The element Fe has an electron affinity of 0.15 eV.